DFT results

Q: What does PET-OMAD-S (machine-learned potential) give for orthorhombic YRu2Si2 (No. 69)?
A: The orientation-averaged linear thermal expansion coefficient α_L(300 K) is 7.812 ppm/K, the heat-capacity-weighted average of the mode Grüneisen parameters at room temperature is 1.523, the isobaric heat capacity at room temperature is 111.30 J/(mol K) and the standard entropy at 298.15 K is 131.50 J/(mol K).

As measured, Nb (Im-3m) has a linear thermal expansion coefficient of 7.2 10⁻⁶/K (mean up to 100 C), a Grüneisen parameter of 1.68 (at normal volume (V/V0 = 1)), a heat capacity of 24.6 J/(mol K) (bcc) and a standard entropy of 36.4 J/(mol K) (298.15 K, evaluated compilation).
Q: What does PBEsol give for Nb (Im-3m)?
A: The orientation-averaged linear thermal expansion coefficient α_L(300 K) is 7.123 ppm/K, the heat-capacity-weighted average of the mode Grüneisen parameters at room temperature is 1.664, the isobaric heat capacity at room temperature is 25.07 J/(mol K) and the standard entropy at 298.15 K is 35.60 J/(mol K).

Task: estimate the PBEsol result for orthorhombic RuOsAl4 (No. 65).
Answer: orientation-averaged linear thermal expansion coefficient α_L(300 K) 7.621 ppm/K, heat-capacity-weighted average of the mode Grüneisen parameters at room temperature 1.683, isobaric heat capacity at room temperature 130.20 J/(mol K) and standard entropy at 298.15 K 134.76 J/(mol K)

Experimentally, KF (Fm-3m) has a linear thermal expansion coefficient of 31 10⁻⁶/K (rock-salt), a Grüneisen parameter of 1.45 (298.15 K, thermodynamic), a heat capacity of 49 J/(mol K) (300 K) and a standard entropy of 66.55 J/(mol K) (298 K).
Q: What does PET-OMAD-S (machine-learned potential) give for carobbiite (potassium fluoride) (KF)?
A: The orientation-averaged linear thermal expansion coefficient α_L(300 K) is 38.13 ppm/K, the heat-capacity-weighted average of the mode Grüneisen parameters at room temperature is 1.712, the isobaric heat capacity at room temperature is 50.18 J/(mol K) and the standard entropy at 298.15 K is 68.24 J/(mol K).

Task: estimate the PBE result for rock-salt strontium monoselenide (SrSe).
Answer: orientation-averaged linear thermal expansion coefficient α_L(300 K) 15.65 ppm/K, heat-capacity-weighted average of the mode Grüneisen parameters at room temperature 1.497, isobaric heat capacity at room temperature 49.66 J/(mol K) and standard entropy at 298.15 K 83.62 J/(mol K)

In experiments on RbCl (Fm-3m), the linear thermal expansion coefficient is 36 10⁻⁶/K (300 K), the Grüneisen parameter is 1.44, the heat capacity is 51.2 J/(mol K) (298 K) and the standard entropy is 95.9 J/(mol K) (298.15 K, evaluated compilation).
Q: What does PBEsol give for rock-salt RbCl (Fm-3m)?
A: The orientation-averaged linear thermal expansion coefficient α_L(300 K) is 37.78 ppm/K, the heat-capacity-weighted average of the mode Grüneisen parameters at room temperature is 1.617, the isobaric heat capacity at room temperature is 51.70 J/(mol K) and the standard entropy at 298.15 K is 95.28 J/(mol K).

Q: What does PET-OMAD-S (machine-learned potential) give for tetragonal Hf4SiGe3S4 (No. 121)?
A: The orientation-averaged linear thermal expansion coefficient α_L(300 K) is 9.058 ppm/K, the heat-capacity-weighted average of the mode Grüneisen parameters at room temperature is 1.588, the isobaric heat capacity at room temperature is 277.4 J/(mol K) and the standard entropy at 298.15 K is 351.0 J/(mol K).

Q: What does PBEsol give for SrCa3 (Pm-3m)?
A: The orientation-averaged linear thermal expansion coefficient α_L(300 K) is 20.71 ppm/K, the heat-capacity-weighted average of the mode Grüneisen parameters at room temperature is 1.030, the isobaric heat capacity at room temperature is 103.00 J/(mol K) and the standard entropy at 298.15 K is 181.32 J/(mol K).

Measurements on Ta (Im-3m) find a linear thermal expansion coefficient of 6.5 10⁻⁶/K (body-centered cubic), a Grüneisen parameter of 1.75 (293 K, from expansion), a heat capacity of 25 J/(mol K) (bcc, 293 K) and a standard entropy of 41.5 J/(mol K) (298 K).
Task: estimate the PET-OMAD-S (machine-learned potential) result for bcc tantalum metal (Ta).
Answer: orientation-averaged linear thermal expansion coefficient α_L(300 K) 7.863 ppm/K, heat-capacity-weighted average of the mode Grüneisen parameters at room temperature 1.829, isobaric heat capacity at room temperature 24.65 J/(mol K) and standard entropy at 298.15 K 43.30 J/(mol K)

Task: estimate the PET-OMAD-S (machine-learned potential) result for tetragonal Ga2AsN (No. 115).
Answer: orientation-averaged linear thermal expansion coefficient α_L(300 K) 9.026 ppm/K, heat-capacity-weighted average of the mode Grüneisen parameters at room temperature 1.293, isobaric heat capacity at room temperature 86.80 J/(mol K) and standard entropy at 298.15 K 102.48 J/(mol K)

Measurements on GeO2 (P42/mnm) find a linear thermal expansion coefficient of 4.51 10⁻⁶/K (tetragonal, 300 K, directional average), a Grüneisen parameter of 1.166 (rutile, 293 K, thermal, from Hill average bulk modulus, ultrasonic pulse), a heat capacity of 50.166 J/(mol K) (tetragonal, 298 K) and a standard entropy of 9.5 cal/(mol K) (tetragonal, 298 K).
Task: estimate the PET-OMAD-S (machine-learned potential) result for rutile germanium oxide (GeO2) (No. 136).
Answer: orientation-averaged linear thermal expansion coefficient α_L(300 K) 5.539 ppm/K, heat-capacity-weighted average of the mode Grüneisen parameters at room temperature 1.195, isobaric heat capacity at room temperature 52.53 J/(mol K) and standard entropy at 298.15 K 42.69 J/(mol K)

In experiments on AlAs (F-43m), the linear thermal expansion coefficient is 4.28 10⁻⁶/K (300 K, handbook value), the Grüneisen parameter is 0.66 (high-temperature value, thermal expansion), the heat capacity is 45.8 J/(mol K) (zincblende, single crystal) and the standard entropy is 60.2 J/(mol K) (cubic, 298 K).
Q: What does LDA give for zinc-blende aluminium arsenide (AlAs) (No. 216)?
A: The orientation-averaged linear thermal expansion coefficient α_L(300 K) is 3.855 ppm/K, the heat-capacity-weighted average of the mode Grüneisen parameters at room temperature is 0.537, the isobaric heat capacity at room temperature is 44.04 J/(mol K) and the standard entropy at 298.15 K is 54.52 J/(mol K).

Experiment gives NaI (Fm-3m) a linear thermal expansion coefficient of 48 10⁻⁶/K (NaCl type), a Grüneisen parameter of 1.59 (298.15 K, thermodynamic), a heat capacity of 52.1 J/(mol K) (298 K) and a standard entropy of 98.5 J/(mol K) (298 K).
Q: What does PET-OMAD-S (machine-learned potential) give for rock-salt sodium iodide (NaI)?
A: The orientation-averaged linear thermal expansion coefficient α_L(300 K) is 44.04 ppm/K, the heat-capacity-weighted average of the mode Grüneisen parameters at room temperature is 1.677, the isobaric heat capacity at room temperature is 52.26 J/(mol K) and the standard entropy at 298.15 K is 99.12 J/(mol K).

Q: What does PBEsol give for rock-salt scandium monoantimonide (ScSb)?
A: The orientation-averaged linear thermal expansion coefficient α_L(300 K) is 11.53 ppm/K, the heat-capacity-weighted average of the mode Grüneisen parameters at room temperature is 1.550, the isobaric heat capacity at room temperature is 48.46 J/(mol K) and the standard entropy at 298.15 K is 69.98 J/(mol K).

Experiment gives BaTe (Fm-3m) a standard entropy of 99.6 J/(mol K) (298 K).
Q: What does PBE give for rock-salt barium monotelluride (BaTe) (No. 225)?
A: The orientation-averaged linear thermal expansion coefficient α_L(300 K) is 16.31 ppm/K, the heat-capacity-weighted average of the mode Grüneisen parameters at room temperature is 1.518, the isobaric heat capacity at room temperature is 50.40 J/(mol K) and the standard entropy at 298.15 K is 102.66 J/(mol K).

Task: estimate the PBEsol result for monoclinic Sc3GaN4 (No. 8).
Answer: orientation-averaged linear thermal expansion coefficient α_L(300 K) 4.132 ppm/K, heat-capacity-weighted average of the mode Grüneisen parameters at room temperature 0.776, isobaric heat capacity at room temperature 150.00 J/(mol K) and standard entropy at 298.15 K 136.08 J/(mol K)

In the lab, Mg2Ge (Fm-3m) shows a linear thermal expansion coefficient of 15 10⁻⁶/K (300 K), a Grüneisen parameter of 1.38 (high-temperature value, thermal expansion), a heat capacity of 16.62 cal/(mol K) (298 K) and a standard entropy of 86.7 J/(mol K) (298 K).
Q: What does PET-OMAD-S (machine-learned potential) give for antifluorite dimagnesium germanide (Mg2Ge) (No. 225)?
A: The orientation-averaged linear thermal expansion coefficient α_L(300 K) is 20.56 ppm/K, the heat-capacity-weighted average of the mode Grüneisen parameters at room temperature is 1.674, the isobaric heat capacity at room temperature is 71.79 J/(mol K) and the standard entropy at 298.15 K is 91.74 J/(mol K).

As measured, ZrC (Fm-3m) at ambient pressure has a linear thermal expansion coefficient of 7 10⁻⁶/K (mean value), a heat capacity of 37.899 J/(mol K) (single crystal, 298.15 K) and a standard entropy of 7.9 cal/(mol K) (298.15 K).
Q: What does PBEsol give for rock-salt zirconium monocarbide (ZrC) (No. 225) (at 1.5 gigapascals)?
A: The orientation-averaged linear thermal expansion coefficient α_L(300 K) is 5.204 ppm/K, the heat-capacity-weighted average of the mode Grüneisen parameters at room temperature is 1.542, the isobaric heat capacity at room temperature is 37.74 J/(mol K) and the standard entropy at 298.15 K is 32.68 J/(mol K).

Experimentally, BeS (F-43m) has a heat capacity of 34 J/(mol K) (298 K) and a standard entropy of 8.4 cal/(mol K) (298 K).
Q: What does PET-OMAD-S (machine-learned potential) give for zinc-blende beryllium sulphide (BeS) (No. 216)?
A: The orientation-averaged linear thermal expansion coefficient α_L(300 K) is 5.746 ppm/K, the heat-capacity-weighted average of the mode Grüneisen parameters at room temperature is 0.753, the isobaric heat capacity at room temperature is 36.38 J/(mol K) and the standard entropy at 298.15 K is 30.68 J/(mol K).

Task: estimate the PBEsol result for B2 ZrZn.
Answer: orientation-averaged linear thermal expansion coefficient α_L(300 K) 9.355 ppm/K, heat-capacity-weighted average of the mode Grüneisen parameters at room temperature 1.489, isobaric heat capacity at room temperature 48.74 J/(mol K) and standard entropy at 298.15 K 72.10 J/(mol K)

When ZnTe (F-43m) is measured, the linear thermal expansion coefficient is 8.2 10⁻⁶/K (300 K), the Grüneisen parameter is 0.07 (zincblende, low-temperature limit, from thermal expansion), the heat capacity is 51 J/(mol K) (sphalerite, 298 K) and the standard entropy is 79.496 J/(mol K).
Q: What does PBEsol give for zinc-blende ZnTe?
A: The orientation-averaged linear thermal expansion coefficient α_L(300 K) is 8.217 ppm/K, the heat-capacity-weighted average of the mode Grüneisen parameters at room temperature is 0.875, the isobaric heat capacity at room temperature is 48.38 J/(mol K) and the standard entropy at 298.15 K is 81.76 J/(mol K).

Q: What does PBEsol give for monoclinic MgZn3Se4 (No. 8)?
A: The orientation-averaged linear thermal expansion coefficient α_L(300 K) is 5.750 ppm/K, the heat-capacity-weighted average of the mode Grüneisen parameters at room temperature is 0.617, the isobaric heat capacity at room temperature is 188.40 J/(mol K) and the standard entropy at 298.15 K is 288.00 J/(mol K).

In experiments on V (Im-3m), the linear thermal expansion coefficient is 8.28 10⁻⁶/K (298 K), the Grüneisen parameter is 1.29, the heat capacity is 25.5 J/(mol K) (273 to 373 K, mean over range) and the standard entropy is 29 J/(mol K) (298 K).
Q: What does PBEsol give for cubic vanadium metal (V) (No. 229)?
A: The orientation-averaged linear thermal expansion coefficient α_L(300 K) is 8.068 ppm/K, the heat-capacity-weighted average of the mode Grüneisen parameters at room temperature is 1.537, the isobaric heat capacity at room temperature is 24.59 J/(mol K) and the standard entropy at 298.15 K is 29.99 J/(mol K).

Q: What does PET-OMAD-S (machine-learned potential) give for TaW (Pm-3m)?
A: The orientation-averaged linear thermal expansion coefficient α_L(300 K) is 6.720 ppm/K, the heat-capacity-weighted average of the mode Grüneisen parameters at room temperature is 1.943, the isobaric heat capacity at room temperature is 48.54 J/(mol K) and the standard entropy at 298.15 K is 73.44 J/(mol K).